Within HSE06 hybrid DFT, Pt2Mo-type VNi$_{2}$ (+4.5% shear strain between [010] and [100]) is found to have a density of electronic states g(E) within roughly 0.2 eV on either side of the Fermi level of 0.598 states/eV per atom, a mean Fermi speed of 5.051 10⁵ m/s, a ΔE vs. the undeformed cell of 8.888 meV atom⁻¹ and a τ of 5.730 GPa.
Within r2SCAN meta-GGA, cubic Mn (Im$\bar{3}$m) is found to have a Fermi-level density of states of 0.71 per eV per atom.
Within r2SCAN+SOC, holes in monoclinic PtGeSe$_{3}$ (C2/m) (remark: The undoped crystal's own electrons and holes change the coefficient by 10 μV/K or more up to 10¹⁸ per cm³ at 900 K, and the second set's often at heavier doping and lower temperature too. Those values hang on the gap, and on giving electrons and holes the same relaxation time. r2SCAN usually makes a gap too narrow. HSE06 gives these bands a gap of 1.34 eV) is found to have a peak τ-scaled power factor σS²/τ at 300 K of 4.2 ×10¹⁰ W/(m K² s), a peak τ-scaled power factor σS²/τ at 600 K of 9.5 ×10¹⁰ W/(m K² s) and a peak τ-scaled power factor σS²/τ at 900 K of 14 ×10¹⁰ W/(m K² s).
YIr2Ga2 (I4/mmm) was studied in r2SCAN meta-GGA, where its DOS(E$_{F}$) (with SOC) equals 0.39 per eV per atom.
orthorhombic KAlO$_{2}$ (Pna2$_{1}$) (on the lattice of AgAlO2) was studied in DFT (PBEsol), where its wavenumber of the lowest-lying optical phonon at the Brillouin zone centre (negative if imaginary) equals -56.03 cm-1.
TlSbTe2 (R-3m) was studied in r2SCAN+rVV10, where its Tl-projected mean phonon frequency equals 44 cm-1, its Sb-projected mean phonon frequency equals 78 cm-1 and its Te-projected mean phonon frequency equals 85 cm-1.
Within HSE06 hybrid DFT, O vacancy in amorphous Ta2O5 (mean over sites) (remark: this method missed its lab check; a learned potential made the glass; only 2 of 12 sites gave a value) is found to have an ε$_{vert}$(+2→+1) − E$_{VBM}$ of 4.72 eV, an energy separation from the vertical +2 → +1 level up to the conduction band edge of 0.13 eV, an ε$_{vert}$(-1→-2) − E$_{VBM}$ of 4.93 eV and an energy separation from the vertical -1 → -2 level up to the conduction band edge of -0.05 eV.
tetragonal HfRu$_{2}$Ga (P4/mmm) was studied in HSE06 hybrid DFT (remark: without LO-TO splitting), where its highest Γ-point phonon frequency equals 238 cm-1.
Electrons in BaZnO2 (P3121) was studied in HSE06+SOC, where its S at carrier concentration 1e+18 cm⁻³ and T = 600 K equals -462 uV/K, its S at carrier concentration 1e+19 cm⁻³ and T = 600 K equals -268 uV/K and its S at carrier concentration 1e+20 cm⁻³ and T = 600 K equals -102 uV/K.
Within r2SCAN meta-GGA, monoclinic Y$_{3}$RhSn$_{3}$ (C2/m) is found to have a V/N of 25.0 Å³ per atom.
LaPd3Ga9 (C2/m) was studied in r2SCAN meta-GGA, where its CIELAB lightness L* equals 85, its CIELAB red-green coordinate a* equals 0.00, its CIELAB b* equals 3 and its chroma (C*$_{ab}$) equals 3.
Within r2SCAN+SOC, tetragonal Li$_{6}$CrI$_{8}$ (I4/mmm) is found to have an orbital magnetic moment of chromium with spins along c of 0.029 Bohr magnetons.
Within DFT (PBEsol), LaZrSbO6 (P312) is found to have a K$_{0}$ of 134 GPa.
Ba2LaTaO6 (R-3) was studied in r2SCAN meta-GGA, where its highest polar longitudinal optical phonon frequency equals 657 cm-1.
monoclinic Pd$_{3}$Au$_{2}$Bi$_{2}$ (C2/m) was studied in r2SCAN meta-GGA, where its worst-axis resistivity scaling figure of merit ρ$_{0}$ × λ equals 23.0 ×10⁻¹⁶ Ω m².
orthorhombic HfSnS$_{3}$ (Pnma) was studied in r2SCAN+rVV10, where its K$_{0}$ equals 33 GPa.
cubic Y$_{12}$Ni$_{6}$Sn (Im$\bar{3}$) was studied in r2SCAN meta-GGA, where its K$_{0}$ equals 60 GPa.
Within r2SCAN+U+rVV10, rhombohedral Tl$_{3}$MnIn$_{3}$I$_{8}$ (R$\bar{3}$m) is found to have a magnetic moment per atom of 0.00 Bohr magnetons per atom.
Within HSE06+D3, HoFeO3 (Pnma) is found to have a unit-cell edge length a of 5.542 Å, a cell parameter along the b axis of 7.528 Å and a cell parameter along the c axis of 5.210 Å. Measurements on HoFeO3 (Pnma) find a = 5.283, b = 5.591, c = 7.61 Å (orthorhombic GdFeO3-type perovskite, 300 K, Pbnm setting, powder XRD, on the paper's own axes).
ZrTi3Ag4 (P4mm) was studied in r2SCAN+rVV10 (remark: doubtful: it includes the strain energy of another functional's geometry), where its formation energy per atom equals -0.05 eV per atom.
Within r2SCAN+U, ScHfWO6 (P42nm) is found to have a paramagnetic Curie temperature θ$_{p}$ of -6.3 K.
the orthorhombic LaNiC$_{2}$ (100) surface (Amm2) (terminated by NiC$_{2}$ over La and, on the other side, terminated by La over NiC$_{2}$) was studied in r2SCAN meta-GGA, where its average surface energy of the two slab faces equals 1.59 J/m^2 and its tensile surface stress averaged over both faces and all in-plane directions equals 0.8 N/m.
An interstitial hydrogen atom in zinc-blende SiC was studied in HSE06 hybrid DFT, where its metastable ε(0/-) − E$_{v}$ equals 1.11 eV and its metastable E$_{c}$ − ε(0/-) equals 1.12 eV.
Within r2SCAN+rVV10, orthorhombic CaY$_{2}$Te$_{3}$ (Immm) is found to have an interband imaginary permittivity ε″ at 3 eV of 2.0 and an interband imaginary permittivity ε″ at 5 eV of 7.7.
monoclinic SnCdSSe (P2/m) (on the lattice of SnGeSSe) was studied in HSE06 hybrid DFT, where its computed band gap equals 0.35 eV.
InGeTe3 (R-3) was studied in rev-vdW-DF2, where its V/N equals 31.8 Å³ per atom.
Within r2SCAN+rVV10, amorphous Si64Sr29Al7 oxide (remark: a learned potential made the glass) is found to have a harmonic lattice specific heat C$_{V}$ at 500 K of 0.759 kJ/(kg K) and a harmonic lattice specific heat C$_{V}$ at 600 K of 0.801 kJ/(kg K).
tetragonal La$_{5}$Zn$_{2}$Al (I4/mcm) was studied in r2SCAN meta-GGA, where its density ρ equals 5.95 g/cm³.
The (20-1) surface of PtTi4S8 (C2/m) (ending in half a plane of Pt over 3 S) was studied in r2SCAN meta-GGA, where its vacuum work function equals 5.57 eV.
Within r2SCAN meta-GGA, cubic PtZnGe (F$\bar{4}$3m) is found to have an increase in Raman shift of the highest-energy Raman-allowed mode under a linear compression of 1% of 12.97 cm-1.
Within r2SCAN meta-GGA, cubic Y$_{4}$IrIn (F$\bar{4}$3m) (remark: metallic, and in good metals electrons carry most of the heat) is found to have a bulk-to-shear modulus ratio of 2.14, a longitudinal speed of sound of 4.01 km s⁻¹, a transverse sound velocity of 2.15 km s⁻¹, a Debye-averaged speed of sound of 2.40 km s⁻¹, a θ$_{D}$ of 239 K and a minimum lattice thermal conductivity κ$_{min}$ of 0.52 W m-1 K-1.
Within r2SCAN meta-GGA, tetragonal ErPS$_{4}$ (I4$_{1}$/amd) is found to have a V/N of 23.3 Å³ per atom. Experiment gives ErPS4 (I41/acd) a volume of 22.22 Å³/atom (diffraction).